First-principles data

[r2SCAN meta-GGA] ZrTiN2 [P4/mmm], Ti 2p core level, reference: titanium, in space group 194: BE relative to EF = 454.73 eV, core-level shift = 0.93 eV, core-level shift in the initial-state approximation = 1.30 eV, final-state contribution to the core-level shift = -0.37 eV
[HSE06 + spin-orbit coupling] GaAs0.4375P0.5625/Ge on Ge(110) (remark: this method failed a lab check: barrier for electrons): conduction band step from GaAs0.4375P0.5625 to Ge = -0.202 eV
[r²SCAN + spin-orbit coupling] orthorhombic BaCaZnP2 [Cmc2_1, #36] (remark: The undoped crystal's own electrons and holes change the coefficient by 10 μV/K or more up to 10¹⁸ per cm³ at 900 K, and the second set's often at heavier doping and lower temperature too. Those values hang on the gap, and on giving electrons and holes the same relaxation time. r2SCAN usually makes a gap too narrow. HSE06 gives these bands a gap of 1.18 eV): intrinsic carrier conc. (T = 600 K) = 1.1e+16 per cm³, intrinsic carrier conc. (T = 900 K) = 3.6e+17 per cm³
[HSE06 + spin-orbit coupling] monoclinic C3H4KN7O [P2_1, #4], free holes (remark: The holes are so heavy that they may hop rather than move in bands, which the calculation assumes): thermopower at 300 K for a doping level of 1e+18 cm⁻³ = 724 uV/K, thermopower at 300 K for a doping level of 1e+19 cm⁻³ = 526 uV/K, thermopower at 300 K for a doping level of 1e+20 cm⁻³ = 328 uV/K, thermopower at 300 K for a doping level of 1e+21 cm⁻³ = 131 uV/K
[r2SCAN meta-GGA] tetragonal BaAuAl6 [P4/mmm, #123]: cell parameter a = 4.471 Å, c-axis lattice parameter = 8.495 Å
[r2SCAN meta-GGA] tetragonal Sc2Zr2Ag [I4/mmm, #139]: Vzz(Sc) = -0.57 ×10²¹ V/m², electric field gradient asymmetry η at the scandium nucleus = 0.00, magnitude of CQ(Sc) = 3.01 MHz, highest zero-field quadrupole resonance frequency of the Sc nuclei = 0.644 MHz, Vzz(Zr) = 0.21 ×10²¹ V/m², electric field gradient asymmetry η at the zirconium nucleus = 0.00
[HSE06 + spin-orbit coupling] hexagonal BaAu2 [P6/mmm, #191]: undoped electrical conductivity over relaxation time along the a axis at 300 K = 460 ×10¹⁸ per Ω m s, undoped electrical conductivity over relaxation time along the a axis at 600 K = 460 ×10¹⁸ per Ω m s, undoped electrical conductivity over relaxation time along the a axis at 900 K = 460 ×10¹⁸ per Ω m s, intrinsic σ/τ along c at 300 K = 230 ×10¹⁸ per Ω m s, intrinsic σ/τ along c at 600 K = 230 ×10¹⁸ per Ω m s, intrinsic σ/τ along c at 900 K = 230 ×10¹⁸ per Ω m s
[r²SCAN+rVV10] trigonal Nd2TeS2 [P-3m1, #164] (remark: 4f levels left out): band gap pressure coefficient = -6.3 meV/GPa, computed dE_g/d ln V = 0.40 eV, computed dE_g^dir/d ln V = 1.81 eV, modulus of hydrostatic compression = 63.4 GPa
[DFT (PBEsol)] trigonal TiTaGaC [P-3m1, #164]: ΔHf = -0.73 eV atom⁻¹
[r2SCAN meta-GGA] tetragonal Pd8Bi2As [P4/mmm, #123] (remark: metallic, and in good metals electrons carry most of the heat): K/G = 5.35, longitudinal sound velocity = 3.86 km/s, transverse elastic wave velocity vt = 1.49 km/s, Debye-averaged speed of sound = 1.69 km/s, θD = 196 K, minimum phonon thermal conductivity = 0.57 W/m·K
[r²SCAN+rVV10] SnMoN [P321]: ΔHf = -0.28 eV atom⁻¹
[r2SCAN meta-GGA] orthorhombic TaCoRhIr [Pmmm, #47]: atomic volume = 14.0 Å³/atom
[r2SCAN meta-GGA] tetragonal La2MgPt4Zn3 [P-4m2, #115]: Re(ε) at 633 nm = -5.7, imaginary dielectric function ε2(633 nm) = 14
[r2SCAN meta-GGA] rhombohedral Sc4NiPd2Zn [R-3m, #166]: ΔHf = -0.66 eV atom⁻¹
[r²SCAN+rVV10] orthorhombic ordered Sr0.75Ca0.25Se [Cmmm, #65], at 600 K: lattice contribution to the thermal conductivity = 4.3 W/m·K, lattice thermal conductivity κ_pure of isotopically pure material = 4.3 W/m·K, lattice thermal conductivity κL for 100 nm grains = 3.0 W/m·K, phonon thermal diffusivity = 3.0 mm²/s, constant-volume heat capacity = 1.40 MJ/(m³ K), heat-capacity-weighted anharmonic linewidth (% of frequency) = 2.2
[r2SCAN meta-GGA] tetragonal Sr2CuGa7 [P-4m2, #115]: computed bandgap energy = 0.00 eV
[HSE06 + spin-orbit coupling] rhombohedral Sr4SnO6 [R-3c, #167], conduction electrons: maximum power factor divided by relaxation time at 300 K = 2.5 ×10¹⁰ W/(m K² s), maximum power factor divided by relaxation time at 600 K = 6.8 ×10¹⁰ W/(m K² s), maximum power factor divided by relaxation time at 900 K = 12 ×10¹⁰ W/(m K² s)
[r2SCAN meta-GGA] monoclinic Sc6CSe2 [P2_1/c, #14]: atomic volume = 19.6 Å³/atom
[r2SCAN meta-GGA] monoclinic Ag2In2SiS6 [Cc, #9]: electron Fröhlich coupling constant = 0.861, polaron binding energy E_pol (electron) = 22 meV, polaron-renormalized electron effective mass = 0.28 m_e, dimensionless Fröhlich hole–phonon coupling constant = 1.88, polaronic binding energy of a hole = 48 meV, m* (hole polaron) = 1.6 m_e
[r2SCAN meta-GGA] B19 AuCd [Pmma, #51]: elastic shear modulus = 18.0 GPa, E = 51.1 GPa, Poisson's ratio = 0.42, calculated density = 13.7 g/cm^3, modulus of hydrostatic compression = 101 GPa, universal anisotropy index A^U = 4.8; vs experimental value: AuCd (trigonal, P31m): density = 14.02 g/cm³ (298 K, X-ray density, X-ray diffraction)
[r²SCAN+U] tetragonal RbBa2Mn2F11 [I4/mmm, #139]: ΔHf = -3.39 eV atom⁻¹
[r²SCAN+rVV10] P4/mmm Sr2Nb5O9(001) deposited on P-62m SrAs(10-10): shortest film–substrate distance = 2.55 Å, interface dipole = 0.28 eV
[the RPA on formation and cohesion (on r²SCAN's orbitals)] hexagonal Sr3GaN3 [P6_3/m, #176]: RPA atomization energy per atom = 3.85 eV atom⁻¹, RPA formation energy = -0.758 eV atom⁻¹
[r²SCAN+rVV10 with HSE06 band edges] R-3c LaAlO3(10-14)/Pnma SrTa2O6(100) stack: valence band step from SrTa2O6 to LaAlO3 = 0.55 eV, conduction band step from SrTa2O6 to LaAlO3 = 0.99 eV
[r²SCAN+U] trigonal FeAmTeO6 [P-31c, #163]: Fe 3d electron count per atom (filled states) = 5.6, VBM-referenced center of mass of the occupied Fe 3d partial DOS = -6.86 eV, Am 6d electron count per atom (filled states) = 1.0, VBM-referenced center of mass of the occupied Am 6d partial DOS = -4.67 eV, Am 5f electron count per atom (filled states) = 6.2, VBM-referenced center of mass of the occupied Am 5f partial DOS = -0.67 eV
[HSE06 hybrid DFT] Tl(NO3)2 [P1]: computed smallest direct gap = 3.95 eV, computed fundamental gap including spin–orbit effects = 3.66 eV, computed lowest direct energy gap with spin–orbit effects = 3.96 eV
[r2SCAN meta-GGA] rhombohedral InBiTe2 [R-3m, #166]: cell parameter a = 4.550 Å, c-axis lattice parameter = 22.58 Å, calculated density = 7.126 g/cm^3, average nearest-neighbor distance ⟨dNN⟩ = 3.209 Å, average bond length from Te to its 6 closest atoms = 3.232 Å
[r²SCAN+rVV10 with HSE06 band edges] R-3c Al2O3(0001) on R-3m Bi2Se3(0001): valence band step from Bi2Se3 to Al2O3 = -1.49 eV
[r²SCAN shifted to the HSE06 gap] monoclinic PbHClF2 [P2_1/m, #11]: b-axis refractive index at 589 nm = 1.89, n(589 nm) nearly ⊥ ab = 1.93, index of refraction at 589 nm along a principal axis tilted 5° from a = 2.02
[r2SCAN meta-GGA] NbVNi4 [C2/m]: Nb 4d electron count per atom (filled states) = 4.5, band center ε_4d − EF of occupied Nb states = -2.98 eV, V 3d electron count per atom (filled states) = 3.9, band center ε_3d − EF of occupied V states = -2.12 eV, Ni 3d electron count per atom (filled states) = 8.8, band center ε_3d − EF of occupied Ni states = -2.13 eV
[HSE06 hybrid DFT] tetragonal Ca2CoSi2O7 [P-42_1m, #113]: largest sphere-integrated Co moment magnitude = 2.51 μ_B; vs experimental value: ordered moment = 3.1 μB (melilite (averaged tetragonal structure), single crystal, for Co, 2 K, single-crystal neutron diffraction)
[r²SCAN shifted to the HSE06 gap] rhombohedral K2RhTe3O12 [R-3m, #166]: long-wavelength refractive index = 2.08, ion-clamped dielectric constant = 4.32, index of refraction at 589 nm = 1.74, Δn(λ → ∞) = 0.196, birefringence at 589 nm = 1.091, direct-transition absorption onset at α = 1 × 10⁴ cm⁻¹ = 1.85 eV